According to r2SCAN+rVV10, Cmcm ZrSi2(021) on Cmc21 BaMgF4(010) has a minimum interfacial distance of 2.48 Å and an interface dipole potential of 0.64 eV. At the GGA-PBEsol level, SbF3 (space group P63/mmc) (remark: doubtful) shows a hole eff. mass (directional harmonic avg.) of 1.874 m_0. According to r²SCAN, AsGe2P3Zn2 (space group C2, #5) has a frequency of the lowest Γ-point optical mode (negative values denote imaginary frequencies) of 92.50 cm^-1, a direction-averaged optical dielectric constant of 11.15 and an orientationally averaged refractive index in the long-wavelength limit of 3.340. According to OFR2, barium tungstate (BaWO4) (space group Cmcm, #63) has a ΔE relative to I41/a of 63.90 meV atom⁻¹. At the HSE level, BaCuPuTe3 (space group Cmcm, #63) shows a computed Eg^dir of 0.98 eV. In experiments on unstrained V2O5 (Pmmn), the smallest direct gap is 2.3 eV (powder, diffuse reflectance). According to r2SCANh, alpha-V2O5 (space group Pmmn) (-3% biaxial strain in the (100) plane) has a computed smallest valence-to-conduction band gap at the same k-point of 3.203 eV. According to r2SCAN+rVV10, amorphous Ge15As20Te20Se45 (at.%) (remark: a learned potential made the glass) has a constant-volume specific heat (harmonic approximation, 100 K) of 0.204 J/g·K, a constant-volume specific heat (harmonic approximation, 150 K) of 0.241 J/g·K, a constant-volume specific heat (harmonic approximation, 200 K) of 0.258 J/g·K, a constant-volume specific heat (harmonic approximation, 250 K) of 0.268 J/g·K, a constant-volume specific heat (harmonic approximation, 300 K) of 0.273 J/g·K and a constant-volume specific heat (harmonic approximation, 400 K) of 0.279 J/g·K. At the r2SCAN+rVV10 level, AuBaCrTe3 (space group P2_1/m, #11) shows a formation enthalpy of -0.9 eV per atom.